DFT results

Crystal; Case; Functional; Intrinsic resistivity at 300 K [μΩ-cm]; experimental value
kotulskite (palladium monotelluride); pressurized to 1 GPa; PBEsol; 21; PdTe (NiAs-type hexagonal, P63/mmc) at ambient pressure: resistivity 61.7 μΩ cm (single crystal, 300 K, four-probe resistivity)